Computed values

Task: estimate the r²SCAN result for Ba3P6O6N8 (P-3).
Answer: vibrational entropy at 50 K 30 J/(mol K), vibrational entropy at 100 K 99 J/(mol K), vibrational entropy at 200 K 237 J/(mol K), vibrational entropy at 298 K 363 J/(mol K), vibrational entropy at 600 K 660 J/(mol K) and vibrational entropy at 1000 K 922 J/(mol K)

Task: estimate the r²SCAN+rVV10 result for Ag2InAlTe4 (I-4).
Answer: vibrational entropy at 50 K 77.6 J/(mol K), vibrational entropy at 100 K 164.8 J/(mol K), vibrational entropy at 200 K 282.4 J/(mol K), vibrational entropy at 298 K 356.8 J/(mol K), vibrational entropy at 600 K 493.6 J/(mol K) and vibrational entropy at 1000 K 594.4 J/(mol K)

Q: What does r²SCAN give for B2 CuPd?
A: The vibrational entropy at 50 K is 7.4 J/(mol K), the vibrational entropy at 100 K is 24.4 J/(mol K), the vibrational entropy at 200 K is 52.0 J/(mol K), the vibrational entropy at 298 K is 70.4 J/(mol K), the vibrational entropy at 600 K is 104.4 J/(mol K) and the vibrational entropy at 1000 K is 129.6 J/(mol K).

Q: What does r²SCAN give for SrMg2V2O8 (I41cd)?
A: The vibrational entropy at 50 K is 14 J/(mol K), the vibrational entropy at 100 K is 57 J/(mol K), the vibrational entropy at 200 K is 156 J/(mol K), the vibrational entropy at 298 K is 240 J/(mol K), the vibrational entropy at 600 K is 429 J/(mol K) and the vibrational entropy at 1000 K is 584 J/(mol K).

Task: estimate the r²SCAN result for rhombohedral lanthanum aluminate (LaAlO3).
Answer: vibrational entropy at 50 K 5.0 J/(mol K), vibrational entropy at 100 K 20.5 J/(mol K), vibrational entropy at 200 K 56.5 J/(mol K), vibrational entropy at 298 K 90.0 J/(mol K), vibrational entropy at 600 K 164.0 J/(mol K) and vibrational entropy at 1000 K 224.5 J/(mol K)

Task: estimate the r²SCAN+rVV10 result for CeLa₃Na₄S₈ (R3̄m, rhombohedral).
Answer: vibrational entropy at 50 K 51 J/(mol K), vibrational entropy at 100 K 174 J/(mol K), vibrational entropy at 200 K 389 J/(mol K), vibrational entropy at 298 K 534 J/(mol K), vibrational entropy at 600 K 805 J/(mol K) and vibrational entropy at 1000 K 1006 J/(mol K)

Task: estimate the r²SCAN+rVV10 result for SmCsS₂ (R3̄m, rhombohedral).
Answer: vibrational entropy at 50 K 23.6 J/(mol K), vibrational entropy at 100 K 60.0 J/(mol K), vibrational entropy at 200 K 115.2 J/(mol K), vibrational entropy at 298 K 152.0 J/(mol K), vibrational entropy at 600 K 220.0 J/(mol K) and vibrational entropy at 1000 K 270.4 J/(mol K)

Task: estimate the r²SCAN result for NaCu(SO4)F (C2/c).
Answer: vibrational entropy at 50 K 18.4 J/(mol K), vibrational entropy at 100 K 53.6 J/(mol K), vibrational entropy at 200 K 118.4 J/(mol K), vibrational entropy at 298 K 170.4 J/(mol K), vibrational entropy at 600 K 282.4 J/(mol K) and vibrational entropy at 1000 K 376.8 J/(mol K)

Q: What does r²SCAN+U give for orthorhombic VTbO₃?
A: The vibrational entropy at 50 K is 6.0 J/(mol K), the vibrational entropy at 100 K is 22.0 J/(mol K), the vibrational entropy at 200 K is 60.5 J/(mol K), the vibrational entropy at 298 K is 95.0 J/(mol K), the vibrational entropy at 600 K is 170.0 J/(mol K) and the vibrational entropy at 1000 K is 231.0 J/(mol K).

Q: What does r²SCAN give for CaCl2-type platinum dioxide (PtO2)?
A: The vibrational entropy at 50 K is 2.1 J/(mol K), the vibrational entropy at 100 K is 10.2 J/(mol K), the vibrational entropy at 200 K is 29.7 J/(mol K), the vibrational entropy at 298 K is 48.0 J/(mol K), the vibrational entropy at 600 K is 90.6 J/(mol K) and the vibrational entropy at 1000 K is 126.3 J/(mol K).

Q: What does r²SCAN give for Be₂RbP₃O₁₀ (C2/c, monoclinic)?
A: The vibrational entropy at 50 K is 26 J/(mol K), the vibrational entropy at 100 K is 72 J/(mol K), the vibrational entropy at 200 K is 163 J/(mol K), the vibrational entropy at 298 K is 245 J/(mol K), the vibrational entropy at 600 K is 446 J/(mol K) and the vibrational entropy at 1000 K is 629 J/(mol K).

Task: estimate the r²SCAN result for MgTeO₄ (P2₁/c, monoclinic).
Answer: vibrational entropy at 50 K 3.0 J/(mol K), vibrational entropy at 100 K 16.8 J/(mol K), vibrational entropy at 200 K 55.2 J/(mol K), vibrational entropy at 298 K 93.0 J/(mol K), vibrational entropy at 600 K 178.8 J/(mol K) and vibrational entropy at 1000 K 250.8 J/(mol K)

Task: estimate the r²SCAN result for Cs₂IrF₆ (cesium hexafluoroiridate(IV)) (P3̄m1, trigonal).
Answer: vibrational entropy at 50 K 55.8 J/(mol K), vibrational entropy at 100 K 126.0 J/(mol K), vibrational entropy at 200 K 233.1 J/(mol K), vibrational entropy at 298 K 307.8 J/(mol K), vibrational entropy at 600 K 454.5 J/(mol K) and vibrational entropy at 1000 K 566.1 J/(mol K)

Task: estimate the r²SCAN result for NiMgTb (Cmcm, orthorhombic).
Answer: vibrational entropy at 50 K 14.1 J/(mol K), vibrational entropy at 100 K 42.9 J/(mol K), vibrational entropy at 200 K 86.1 J/(mol K), vibrational entropy at 298 K 114.3 J/(mol K), vibrational entropy at 600 K 165.6 J/(mol K) and vibrational entropy at 1000 K 203.4 J/(mol K)

Task: estimate the r²SCAN+rVV10 result for InSeS (P2₁/c, monoclinic).
Answer: vibrational entropy at 50 K 16.8 J/(mol K), vibrational entropy at 100 K 42.0 J/(mol K), vibrational entropy at 200 K 81.9 J/(mol K), vibrational entropy at 298 K 109.2 J/(mol K), vibrational entropy at 600 K 159.6 J/(mol K) and vibrational entropy at 1000 K 197.4 J/(mol K)

Q: What does r²SCAN give for AuNi₃YB (P6/mmm, hexagonal)?
A: The vibrational entropy at 50 K is 16.2 J/(mol K), the vibrational entropy at 100 K is 56.4 J/(mol K), the vibrational entropy at 200 K is 126.6 J/(mol K), the vibrational entropy at 298 K is 176.4 J/(mol K), the vibrational entropy at 600 K is 273.6 J/(mol K) and the vibrational entropy at 1000 K is 348.6 J/(mol K).

Q: What does r²SCAN give for HgAg₂GeSeS₃ (Cm, monoclinic)?
A: The vibrational entropy at 50 K is 76.8 J/(mol K), the vibrational entropy at 100 K is 149.6 J/(mol K), the vibrational entropy at 200 K is 256.0 J/(mol K), the vibrational entropy at 298 K is 328.0 J/(mol K), the vibrational entropy at 600 K is 462.4 J/(mol K) and the vibrational entropy at 1000 K is 563.2 J/(mol K).

Q: What does r²SCAN give for LaHO (lanthanum oxyhydride) (P4/nmm, tetragonal)?
A: The vibrational entropy at 50 K is 4.5 J/(mol K), the vibrational entropy at 100 K is 16.2 J/(mol K), the vibrational entropy at 200 K is 39.0 J/(mol K), the vibrational entropy at 298 K is 57.3 J/(mol K), the vibrational entropy at 600 K is 98.7 J/(mol K) and the vibrational entropy at 1000 K is 133.8 J/(mol K).

When AgGaSe2 (I-42d) is measured, the standard entropy is 159.6 J/(mol K) (298 K, EMF).
Task: estimate the r²SCAN+rVV10 result for chalcopyrite silver gallium selenide (AgGaSe2).
Answer: vibrational entropy at 50 K 32.0 J/(mol K), vibrational entropy at 100 K 70.4 J/(mol K), vibrational entropy at 200 K 126.4 J/(mol K), vibrational entropy at 298 K 163.6 J/(mol K), vibrational entropy at 600 K 231.6 J/(mol K) and vibrational entropy at 1000 K 282.0 J/(mol K)

Experiment gives FePO4 (P3121) a standard entropy of 122.2 J/(mol K) (298.15 K, PPMS calorimetry).
Task: estimate the r²SCAN+U result for FePO₄ (iron phosphate) (Cmcm, orthorhombic).
Answer: vibrational entropy at 50 K 3.0 J/(mol K), vibrational entropy at 100 K 16.8 J/(mol K), vibrational entropy at 200 K 54.0 J/(mol K), vibrational entropy at 298 K 88.2 J/(mol K), vibrational entropy at 600 K 168.6 J/(mol K) and vibrational entropy at 1000 K 238.2 J/(mol K)

Q: What does r²SCAN+rVV10 give for C₂HK₅N₄ (P4/ncc, tetragonal)?
A: The vibrational entropy at 50 K is 32 J/(mol K), the vibrational entropy at 100 K is 108 J/(mol K), the vibrational entropy at 200 K is 229 J/(mol K), the vibrational entropy at 298 K is 314 J/(mol K), the vibrational entropy at 600 K is 486 J/(mol K) and the vibrational entropy at 1000 K is 626 J/(mol K).

Q: What does r²SCAN+U give for CaFe₃O₁₃P₃ (P2₁/m, monoclinic)?
A: The vibrational entropy at 50 K is 18 J/(mol K), the vibrational entropy at 100 K is 76 J/(mol K), the vibrational entropy at 200 K is 210 J/(mol K), the vibrational entropy at 298 K is 330 J/(mol K), the vibrational entropy at 600 K is 602 J/(mol K) and the vibrational entropy at 1000 K is 834 J/(mol K).

Task: estimate the r²SCAN+U result for V₃Mn₂O₈ (C2/m, monoclinic).
Answer: vibrational entropy at 50 K 10 J/(mol K), vibrational entropy at 100 K 49 J/(mol K), vibrational entropy at 200 K 146 J/(mol K), vibrational entropy at 298 K 234 J/(mol K), vibrational entropy at 600 K 428 J/(mol K) and vibrational entropy at 1000 K 585 J/(mol K)

Task: estimate the r²SCAN result for orthorhombic copper(II) tantalate (CuTa2O6) (Pmmm, orthorhombic).
Answer: vibrational entropy at 50 K 12.6 J/(mol K), vibrational entropy at 100 K 44.1 J/(mol K), vibrational entropy at 200 K 115.2 J/(mol K), vibrational entropy at 298 K 177.3 J/(mol K), vibrational entropy at 600 K 311.4 J/(mol K) and vibrational entropy at 1000 K 420.3 J/(mol K)